| Crystal | Space group | Case | Method | Remark | Result | measured |
|---|---|---|---|---|---|---|
| tetragonal Ca1 Mg4 Sn3 | P4/mmm | - | r2SCAN | - | 5s orbital population per Sn atom (occupied states) 1.6; DOS-weighted average of E − EF over occupied Sn 5s states -7.98 eV; 5p orbital population per Sn atom (occupied states) 4.3; DOS-weighted average of E − EF over occupied Sn 5p states -2.62 eV | - |
| tetragonal Fe1 Mn1 Ta2 | P4/mmm | - | r2SCAN | - | m(Ta) -0.11 Bohr magnetons; m(Mn) -0.14 Bohr magnetons; m(Fe) 1.51 Bohr magnetons | - |
| Bi2NiGaO6 | R3 | - | r2SCAN+U | - | maximum sphere-projected spin moment 1.70 Bohr magnetons | - |
| monoclinic aluminum tantalate | C2/m | vacant Al site | r2SCAN with HSE06 band edges | further charges may be stable | ZPL energy for electron capture by the -2 charge state 3.17 eV; relaxation energy E_rel (electron capture, initial charge -2) 1.32 eV; mean phonon energy Eph for capture of an electron by the -2 charge state 65 meV; lower-bound Huang-Rhys factor for capture of an electron by the defect with charge -2 20.2; classical barrier for electron capture by multiphonon emission at a center of charge -2 0.65 eV; peak emission energy Eem for electron capture at charge -2 (if radiative) 1.85 eV | - |
| monoclinic Cl6 Mn1 Pu1 | C2/m | - | r2SCAN+U+rVV10 shifted to the HSE06 gap | - | calculated absorption threshold measured from the band-gap energy 0.16 eV; η_max of an ideal 0.5 μm thick solar cell (direct transitions only) 20.6 % | - |
| rhombohedral As2 S1 Se2 | R-3m | - | r2SCAN+D3(BJ) | - | calculated lowest direct bandgap 0.638 eV | - |
| rhombohedral Bi6 O12 W1 | R-3 | p-type carriers | r2SCAN+SOC | - | Seebeck coefficient α for a doping density of 1e+18/cm³ at 900 K 714 μV K⁻¹; Seebeck coefficient α for a doping density of 1e+19/cm³ at 900 K 516 μV K⁻¹; Seebeck coefficient α for a doping density of 1e+20/cm³ at 900 K 320 μV K⁻¹; Seebeck coefficient α for a doping density of 1e+21/cm³ at 900 K 139 μV K⁻¹ | - |
| trigonal Ba1 Bi2 O6 | P-31m | electrons in the conduction band | HSE06+SOC | - | maximum power factor per unit relaxation time (PF/τ) at 300 K 2.8 ×10¹⁰ W/(m K² s); maximum power factor per unit relaxation time (PF/τ) at 600 K 7.6 ×10¹⁰ W/(m K² s); maximum power factor per unit relaxation time (PF/τ) at 900 K 13 ×10¹⁰ W/(m K² s) | - |
| orthorhombic Br1 O2 Sb1 Sr1 | Cmcm | - | r2SCAN | - | E_hull 0.0 meV atom⁻¹; cohesive energy per atom 4.48 eV per atom; density 5.31 g cm⁻³; formation enthalpy with spin-orbit coupling -2.196 eV per atom | - |
| NaAuGeTe3 | P21/m | - | r2SCAN+rVV10 | - | calculated Eg 0.00 eV | - |
| tetragonal ordered Mg0.5Zn0.5Se | P-4m2 | vacant Mg site, at the chemical potential limit most favorable to the defect | r2SCAN+rVV10 with HSE06 band edges | further charges may be stable | formation energy (EF = Eg/2) 1.53 eV | - |
| Sr2Ge2Se5 | P21/c | N on Se's site, site 4e at 0.1 0.09 0.94 | r2SCAN+rVV10 with HSE06 band edges | - | unpaired electron count at charge +1 0.00; unpaired electron count at charge 0 1; unpaired electron count at charge -1 0.00 | - |
| tetragonal Br6 Te1 Tl2 | P4/mnc | r2SCAN+rVV10 optimized structure | HISS | - | calculated Eg 2.84 eV | optical gap 2.06 eV (optical) |
| orthorhombic Al2 Ca1 S2 Se2 | Cccm | - | diffusion Monte Carlo on cohesion (with LDA's fixed nodes) | - | cohesive energy E_coh from diffusion quantum Monte Carlo 4.41 eV per atom | - |
| ZrPt5Zn4 | P4/mmm | - | r2SCAN | - | real permittivity ε′ at 633 nm -9.9; ε2 at 633 nm 19 | - |
| orthorhombic Al1 Cu3 | Pmmn | (100) face | r2SCAN | - | surface energy 1.52 J/m2 | - |
| orthorhombic Cu1 S4 Y6 | Cmcm | - | r2SCAN | - | unscreened free-carrier plasma energy ħω_p 2.56 eV; lowest bare plasma energy over all polarisations 2.01 eV; lowest plasmon energy 15.15 eV; plasmonic FOM (−Re ε/Im ε) at 633 nm 0.71; solar energy absorption of an opaque layer 46 %; light transmittance τv of a 10 nm layer 54 % | - |
| CsInBrCl | R3m | - | r2SCAN+rVV10 shifted to the HSE06 gap | - | n(0) 1.90; ion-clamped dielectric constant 3.62; index of refraction n for 589 nm light 1.98; optical anisotropy Δn in the long-wavelength limit 0.027; birefringence Δn at 589 nm 0.034; constringence 17 | - |
| orthorhombic B3 Ru2 Sc1 | Cmcm | - | r2SCAN, from the optical spectrum | - | intraband plasma energy ħω_p 2.27 eV | - |
| orthorhombic Al1 Au3 Zn2 | Cmmm | under an applied pressure of 10 GPa | r2SCAN | without LO-TO splitting | top zone-centre optical mode 286 cm-1 | - |
| tetragonal ordered CoGa0.5Al0.5 | P4/mmm | - | RPA@r2SCAN | - | ΔHf -0.38 eV per atom | - |
| monoclinic KTbP2O7·2H2O | P2_1/c | - | r2SCAN | - | atomic volume 12.1 Å^3/atom | - |
| monoclinic As2 Ge1 O4 | P2_1/c | Ga substituting for Ge, at the chemical potential limit most favorable to the defect | r2SCAN with HSE06 band edges | - | defect formation energy of the +1 charge state for EF at the valence band edge -0.58 eV; defect formation energy of the 0 charge state for EF at the valence band edge 0.96 eV; defect formation energy of the -1 charge state for EF at the valence band edge 2.69 eV | - |
| orthorhombic P2 S1 Sc3 | Immm | (103) face | PBEsol | - | surface energy 0.82 J/m2 | - |